Simulation summary

* MgMo2Ir3 [No. 123]: r2SCAN shear modulus μ 138 GPa, modulus of elasticity in tension 347 GPa, Poisson's ratio (μ) 0.26, mass per unit volume 14.8 g/cm^3, bulk modulus (K) 237 GPa, universal anisotropy index A^U 0.64
* K2UO4 [I4/mmm], Ba on K's site: r2SCAN with HSE06 band edges (remark: further charges may be stable) zero-phonon line for hole capture in charge state 0 2.84 eV, reorganization energy for hole capture by the q = 0 defect 0.36 eV, PL peak position for radiative hole capture by the 0 charge state 2.48 eV, photoluminescence linewidth at room temperature for recombination of a valence-band hole with the defect in charge state 0 0.32 eV
* Ta3W [No. 71]: r2SCAN elastic compliance constant s11 at T = 0 K 4.63 1/TPa, elastic compliance constant s22 at T = 0 K 5.01 1/TPa, elastic compliance constant s33 at T = 0 K 4.30 1/TPa, elastic compliance constant s12 at T = 0 K -1.88 1/TPa, elastic compliance constant s13 at T = 0 K -1.28 1/TPa, elastic compliance constant s23 at T = 0 K -1.58 1/TPa
* Pr2O2Te (praseodymium oxytelluride) [No. 139], O(Te): r2SCAN with HSE06 band edges (remark: 4f levels left out) ε(0/2+) − Ev 0.59 eV, Ec − ε(0/2+) 1.77 eV
* ScSeBr [No. 59]: HSE06 theoretical bandgap energy 2.37 eV
* cubic gallium arsenide (111)B covered by orthorhombic La3TaO7(110): r2SCAN+rVV10 interfacial work of separation 1.56 J/m2, minimum interfacial distance 1.79 Å, interface dipole barrier -2.81 eV
* Mg3Se2S [Cc]: r2SCAN formation energy from the elements -1.52 eV atom⁻¹
* Sc5CoRh4 [No. 123]: r2SCAN average atomic basin volume of scandium from Bader analysis 10.2 Å3, average atomic basin volume of cobalt from Bader analysis 20.2 Å3, average atomic basin volume of rhodium from Bader analysis 23.0 Å3
* Hf2NiAu [No. 99]: revTPSS density of electronic states g(E) within roughly 0.2 eV on either side of the Fermi level 0.613 states/eV per atom, average vF 3.887 10⁵ m/s
* alpha-ferrous sulphate: r2SCAN+U pressure coefficient of the band gap dE_g/dP -32.7 meV/GPa, theoretical dE_g/d ln V 2.21 eV, theoretical volume deformation potential of the minimum direct band gap 2.18 eV, logarithmic derivative of the magnetic moment with respect to volume 0.02, bulk modulus (K) 67.8 GPa
* HP-bismuth trioxide: PBEsol lowest optical-branch frequency at the BZ center (negative for an imaginary mode) 41.88 cm-1
* YZrIr [No. 62]: r2SCAN colour parameter L* 72, CIELAB a* 5, CIELAB yellow-blue coordinate b* 2, metric chroma C*ab 5
* TaPt4Zn3 [No. 123]: r2SCAN intraband plasma frequency 5.84 eV, √⟨v_F²⟩ 8.23 ×10⁵ m/s, λ × ρ0 12.4 ×10⁻¹⁶ Ω m², minimum plasma frequency 5.70 eV, largest principal plasma frequency 6.10 eV, ρλ product along the best axis 12.2 ×10⁻¹⁶ Ω m²
* Sc3TiC2 [No. 164]: r2SCAN mass per unit volume 3.49 g/cm^3, energy above the lowest-energy combination of other phases 57 meV atom⁻¹, E_coh 5.91 eV atom⁻¹, D(EF) 0.46 per eV per atom
* Cs3AcBi2Se6 [C2/m]: HSE06 theoretical min. direct gap 2.67 eV, theoretical Eg^SOC 2.04 eV, theoretical smallest direct gap including spin–orbit coupling (SOC) 2.05 eV
* YVO3 [No. 74]: r2SCAN+U Néel temperature 155 K, magnetic ordering temperature in the mean-field approximation 219 K, Curie-Weiss temperature θCW 94 K, magnon band width 102 meV, maximum magnon velocity v_max 10 km/s [expt.: YVO3 (Pnma): highest magnon energy 35 meV (roughly, at 5 K, by inelastic neutron scattering, on a powder); YVO3 (perovskite): Néel temperature 115 K (onset of C-type order; changes to G-type at 77 K)]
* Mn4Pd3Au8 [No. 123]: r2SCAN μ_0M_s 0.84 T, P(EF) -16 %
* YNi2B2C [I4/mmm]: r2SCAN V/N 10.7 Å³/atom
* BaS6 [No. 15]: SOGGA V/N 24.9 Å³/atom
* Ba2WF8 [No. 12]: HSE06 largest absolute integrated magnetization in any W atomic sphere 0.91 μB
* CuGa4AlTe8 [No. 111]: r2SCAN+rVV10 theoretical smallest direct gap including spin–orbit coupling (SOC) 0.33 eV
* Sr2Ga3Al [No. 8]: HSE06 V/N 23.9 Å³/atom
* Ga2Al4O9 [No. 165], (11-23) facet: r2SCAN γ_surf 1.93 J/m2
* Sc6WSb2 [No. 189]: r2SCAN principal EFG component Vzz at the W site 25.9 ×10²¹ V/m², (Vxx − Vyy)/Vzz at the W site 0.00, principal EFG component Vzz at the Sb site 0.95 ×10²¹ V/m², (Vxx − Vyy)/Vzz at the Sb site 0.00, magnitude of e²qQ/h at the Sb site 12.5 MHz, highest ν_NQR(Sb) 3.75 MHz
* La2CuTe4 [No. 4]: r2SCAN+rVV10 shortest Cu–Te distance 2.58 Å, shortest La–Te distance 3.18 Å, NN Te–Te separation 3.20 Å
* TaRhCoPt [Pmmm]: LDA (VWN) net spin moment 0.06 Bohr magnetons per atom
* K3LiHf2S6 [C2/m]: r2SCAN shifted to the HSE06 gap index of refraction at 589 nm for light polarized perpendicular to the ab-plane 2.31, RI at 589 nm (along b) 2.48, refractive index na at 589 nm 2.49
* AuScO2 [No. 194]: r2SCAN+U+rVV10 (remark: with spin-orbit coupling) energy above the lowest-energy combination of other phases 43 meV atom⁻¹
* Ca2Pd4AgSn3 [No. 115]: r2SCAN electron occupation of the 5p subshell per tin atom 3.0, mean energy of the filled tin 5p states measured from the Fermi level -2.88 eV
* Sc5In3N8 [No. 42], V(Sc)^{×} (site 4 of 4), 32-atom cell: LDA net spin magnetic moment per cell 1.013 μB, maximum local spin moment 0.108 μB
* Hf6Co16Si7 [Fm-3m], (110) surface, ending in 2 Co over 2 Hf and, on the other side, ending in Hf2Co8Si3 over 2 Co: r2SCAN average surface energy of the two slab faces 2.47 J/m2, average isotropic surface stress (positive = tensile) 1.8 N/m
* MgHgGe2As4 [No. 82], -2.4% uniaxial strain along [001]: r2SCAN V/N 24.8 Å³/atom